Simulation summary

compound  space group  system  functional  remark  result  lab value
SnZnK2Te4  I-42m, #121  -  r2SCAN+rVV10  -  formation energy -0.77 eV/atom  -
Au8La2Ca  C2/m, #12  -  r2SCAN  -  absorption of a small sphere in water (400 to 700 nm) 25 μm²/μm³; absorption of a small sphere in water (700 to 1350 nm) 4.7 μm²/μm³  -
ordered ScTe1.75Se0.25  P1, #1  -  HSE06  -  energy of mixing from ScSe2 and ScTe2 in the C2/m structure 18.74 meV/atom  -
Cd3STe2  Imm2  -3% biaxial strain in the (001) plane  PET-OMAD-S+D3(BJ) (machine-learned potential)  -  lowest optical phonon at the zone centre (negative if imaginary) 26.28 cm⁻¹  -
BiSr2SbO2S3  P-1, #2  ordered P-1 structure with 60% unlike-atom pairs  r2SCAN  -  energy relative to the Cm order -2.378 meV/atom  -
C16H32Cl2Ga2N2O2  P-1, #2  -  r2SCAN+rVV10  -  electron effective mass 8.70 m_e  -
Nb2HgO6  C2/m, #12  -  r2SCAN  -  formation energy -2.34 eV/atom  -
AgAl  R-3m  Sn substituting for Al (next to 3 Ag and 9 Al), 1 in 16  r2SCAN  doubtful  density of states within about 0.4 eV of the Fermi level 0.262 states/eV per atom  -
Cu2MnSrBaAs2O2  I4mm, #107  -  r2SCAN  -  log moment slope with log volume 0.45; hydrostatic bulk modulus 78.9 GPa  -
ZnMn2CrO6  R3  +0.75% biaxial strain in the (0001) plane  SOGGA11  -  calculated band gap 0.00 eV  -
amorphous Si0.51Sr0.34Al0.15O1.585  -  -  r2SCAN+rVV10  a learned potential made the glass  Cahill-Pohl minimum thermal conductivity at 300 K 0.90 W/(m K); Cahill-Pohl minimum thermal conductivity at high temperature 1.0 W/(m K); longitudinal speed of sound 5.04 km/s; transverse speed of sound 2.77 km/s  -
rocksalt BaTe  -  Y dopant on a Ba site (Y_Ba)  r2SCAN+rVV10 with HSE06 band edges  -  transition level above valence band (+1/0) 2.26 eV; transition level below conduction band (+1/0) 0.04 eV  -
Al8Pd3La3  C2/m, #12  -  r2SCAN  -  shear modulus 43.5 GPa; Young's modulus 112 GPa; Poisson ratio 0.29; density 5.66 g/cm³; hydrostatic bulk modulus 89.0 GPa; universal anisotropy index 0.90  -
Sr4O4Se3  Pm, #6  O vacancy (V_O), 1a position (0.88, 0, 0.59), optimal growth conditions for forming this defect  r2SCAN with HSE06 band edges  further charges may be stable  formation energy with Fermi level at valence band top (charge -4) 9.08 eV  -
hexagonal HfB2  -  -  HSE06 + SOC  -  undoped Seebeck coefficient with scattering by density of states (300 K) -3 μV/K; undoped Seebeck coefficient with scattering by density of states (600 K) -4 μV/K; undoped Seebeck coefficient with scattering by density of states (900 K) -5 μV/K  -
SrWN3  P1  -  G0W0 with spin-orbit coupling  -  calculated band gap 1.93 eV  -
Mg2C3  C2/m, #12  600 K  r2SCAN  -  lattice thermal conductivity 6.7 W/(m K); isotopically pure lattice thermal conductivity 6.8 W/(m K); lattice thermal conductivity in 100 nm grains 5.5 W/(m K); lattice thermal diffusivity 2.0 mm²/s; isochoric heat capacity 3.30 MJ/(m³ K); heat capacity weighted anharmonic linewidth percent of frequency 4.1  -
BeCu2SiSe4  I-42m, #121  300 K  r2SCAN  -  cubic forces at classical thermal displacements percent of harmonic 19; four phonon percent of heat carrying phonons scattering 12; tunnelling percent of conductivity 2  -
BAs  F-43m, #216  migration of the La_B–V_B pair, zinc-blende, triply negative  r2SCAN  -  migration barrier (in all three dimensions) 3.19 eV  -
O1-NiO2  P-3m1, #164  under uniaxial strain of +1.6% in the [1-100] direction  r2SCAN+rVV10  -  calculated band gap 1.07 eV  -
Mg3BN3  P6_3/m, #176  -  HSE06  -  calculated band gap 3.20 eV  -
Ir2RhScB2  Cmmm, #65  -  r2SCAN  -  states at Fermi level with spin-orbit coupling 0.24 per eV per atom; cohesive energy with spin-orbit coupling 6.43 eV/atom  -
Pd4TiZr2Sb4  I-42m, #121  -  r2SCAN  -  isochoric specific heat at 298 K 0.228 J/(g K)  -
LiAlPO5H  P-1, #2  -  r2SCAN  -  lattice constant a 5.032 Å; lattice constant b 5.192 Å; lattice constant c 7.037 Å; cell angle α 106.55 degrees; cell angle β 109.33 degrees; cell angle γ 97.93 degrees  a = 5.18, b = 7.15, c = 5.04 Å (triclinic montebrasite, structure determination from earlier work, on the paper's own axes)
AuYBaS3  Cmcm, #63  -  r2SCAN  -  bulk over shear modulus 1.90; longitudinal sound speed 3.96 km/s; transverse sound speed 2.20 km/s; mean sound speed 2.45 km/s; Debye temperature 252 K; minimum lattice thermal conductivity 0.56 W/(m K)  -
cinnabar-type HgO  -  (10-10) slab, outermost layer O, subsurface Hg, from the bulk band edges  HSE06  -  surface electron affinity 4.79 eV  -
PtV2C  P6_3/mmc, #194  -  r2SCAN  -  bulk modulus 259 GPa  -
CuBa2Si2O7  P-42_1m, #113  -  r2SCAN and HSE06  -  electronic permittivity 2.93; ionic permittivity 5.69; refractive index 1.71; birefringence 0.042; reflectance below the gap 0.069; electronic polarisability 17.1 Å³ per formula unit  -
YPSe3S  P-1, #2  S vacancy (V_S), under the most favorable growth conditions for the defect  r2SCAN+rVV10 with HSE06 band edges  further charges may be stable  formation energy with Fermi level at valence band top (charge +2) 0.74 eV; formation energy with Fermi level at valence band top (charge +1) 0.46 eV; formation energy with Fermi level at valence band top (charge 0) 1.23 eV  -
Ti2Pr6O6S7  P2_1/m, #11  -  r2SCAN  4f levels left out  calculated band gap 1.47 eV  -
InPt2Zr2Sb  I-42d, #122  300 K  r2SCAN  -  median free path (heat carriers) 71 nm; median speed (heat carriers) 2.3 km/s; median lifetime (heat carriers) 29 ps  -
rock-salt TiC  Fm-3m  (111) surface, ending in half a plane of Ti over C  r2SCAN  -  tensile surface stress averaged over directions -1.4 N/m  -